Calculations on the rhombohedral KPrS2(10-14)/monoclinic Ta2O5(100) interface with r2SCAN+rVV10 yield a work of separation of 0.73 J/m², a shortest distance across of 2.51 Å and an interface dipole of -1.19 eV.
With r2SCAN meta-GGA, we obtain for tetragonal W6Ge (tungsten germanide) (space group P4/mmm) a volume of 15.7 Å³/atom.
Calculations on MgScZn4 (space group Pmmm) with DFT (PBEsol) yield a bulk modulus of 75 GPa.
With DFT (PBEsol), we obtain for the (10-10) surface of rhombohedral AuIn2Sn2Sb (gold indium tin antimonide) (space group R-3m) (9.2-Å-thick slab) a work function of 4.27 eV.
With r2SCAN meta-GGA, we obtain for the N_i defect in amorphous O-La-Si (18.2 at.% La and 18.2 at.% Si, balance O) (averaged over sites) (remark: the same calculation in HSE06 failed its lab check; a learned potential made the glass) a transition level above valence band (-1/-3) of 2.39 eV and a transition level above valence band (0/-3) of 2.34 eV.
With r2SCAN meta-GGA, we obtain for orthorhombic Y2Zn2In3 intermetallic (space group Cmcm) a mean Bader charge (Y) of 1.59 e, a mean Bader charge (Zn) of -0.30 e and a mean Bader charge (In) of -0.86 e.
With r2SCAN+U, we obtain for monoclinic FeH2P2O7 (space group C2/c) (T = 600 K) a median free path (heat carriers) of 8.2 nm and a median speed (heat carriers) of 3.0 km/s.
Calculations on tetragonal ZrVAg2Ga4 intermetallic (space group P4mm) with r2SCAN meta-GGA yield a lattice constant a of 3.869 Å, a density of 7.805 g/cm³, a mean distance to the nearest neighbour of 2.747 Å and a mean distance from Ag to its 12 nearest neighbours of 2.881 Å.
With r2SCAN+rVV10, we obtain for C11H6Cl2FN (space group P-1) a volume of 11.3 Å³/atom. Experiment gives it a volume of 12.08 Å³/atom (296 K, diffraction).
With r2SCAN meta-GGA, we obtain for tetragonal Mg5Ge3 (magnesium germanide) (space group I4/mcm) a permittivity at 633 nm (ε1) of 9.8 and a permittivity at 633 nm (ε2) of 32.
With r2SCAN meta-GGA, we obtain for monoclinic InGa2BSb4 (space group Pm) (+3% biaxial (001) strain at constant perpendicular cell length) a lowest optical phonon at the zone centre (negative if imaginary) of 41.77 cm⁻¹.
Calculations on amorphous Ge39Si17Se44 with r2SCAN+rVV10 (remark: a learned potential made the glass; its conductivities tend to be high) yield a Cahill-Pohl minimum thermal conductivity at 300 K of 0.42 W/(m K), a Cahill-Pohl minimum thermal conductivity at high temperature of 0.43 W/(m K), a longitudinal speed of sound of 3.18 km/s and a transverse speed of sound of 1.82 km/s.
With DD-RSH-CAM, we obtain for the N_Te defect in tetragonal MgCd2ZnTe4 (magnesium cadmium zinc telluride) (space group I-4) a transition level above valence band (+1/0) of 0.17 eV, a transition level below conduction band (+1/0) of 2.45 eV, a transition level above valence band (0/-1) of 0.49 eV and a transition level below conduction band (0/-1) of 2.13 eV.
With r2SCAN with HSE06 band edges, we obtain for the V_Ba defect in monoclinic Ba6Sc2Al4O15 (barium scandium aluminum oxide) (space group P2/c) (at (x, y, z) = (0.03, 0.25, 0.59), Wyckoff 4g) (remark: further charges may be stable) an emission width at 300 K (electron capture at charge -1) of 0.75 eV.
With r2SCAN meta-GGA, we obtain for rhombohedral Ca3Pt8Ge (calcium platinum germanide) (space group R3m) a permittivity at 633 nm (ε1) of -0.08 and a permittivity at 633 nm (ε2) of 25.
With r2SCAN meta-GGA, we obtain for rhombohedral Ca4PdPt2Ag intermetallic (space group R-3m) a bulk modulus of 65 GPa.
With r2SCAN+SOC, we obtain for tetragonal CoPt7 intermetallic (space group I4/mmm) ((001) biaxial strain, ε = +1.6%) a density of states within about 0.2 eV of the Fermi level of 1.031 states/eV per atom, a largest spin moment on one atom of 2.267 μB and a largest orbital moment on one atom, in size of 0.050 μB.
Calculations on Zr4CO3 (space group P2/m) (on the lattice of Zr4CN3) with HSE06 hybrid DFT yield a calculated band gap of 0.00 eV.
Calculations on RbYS2 (space group R-3m) with r2SCAN meta-GGA yield a static dielectric constant of 10.9.
Calculations on rhombohedral Fe3GaAl intermetallic (space group R-3m) with r2SCAN meta-GGA yield a field gradient Vzz (Al) of 4.10 ×10²¹ V/m², a field gradient's asymmetry (Al) of 0.00, a quadrupole coupling size (Al) of 14.5 MHz and a highest NQR line (Al) of 4.36 MHz.
With r2SCAN+DMFT at 600 K with a fixed double counting, paramagnetic, we obtain for orthorhombic Co2MnSi (cobalt manganese silicide) (space group Imm2) (double counting: fixed, bands: r2scan, kelvin: 600) a paramagnet's gap by DMFT of 0.0 eV, a paramagnet's largest lasting local moment along one axis by DMFT of 2.63 μB and a largest instantaneous local moment along one axis by DMFT of 3.03 μB. As measured, Co2MnSi (full-Heusler, Fm-3m) has a band gap of 0 eV (metallic, no gap).
With r2SCAN+rVV10 shifted to the HSE06 gap, we obtain for C16H16N2O2 (space group P-1) an onset of direct absorption at 1 per μm of 3.45 eV, a calculated onset above band gap of 0.04 eV, an onset of direct absorption at 10 per μm of 3.57 eV, a direct absorption at 589 nm of 0.00 per μm and an efficiency of an ideal solar cell 0.5 μm thick by direct absorption of 1.4 %.
With revPBE+D3, we obtain for hexagonal close-packed Zn (remark: without LO-TO splitting) a highest zone-center phonon of 192 cm-1. In the lab, it shows a highest zone-centre phonon of 4.57 THz (hcp, 80 K, Γ3+ mode).
Calculations on tetragonal BaZn2AlSi (barium zinc aluminum silicide) (space group I4mm) with r2SCAN meta-GGA yield a wavelength (dip in reflectance) of 670 nm and a reflectance (dip in reflectance) of 45 %.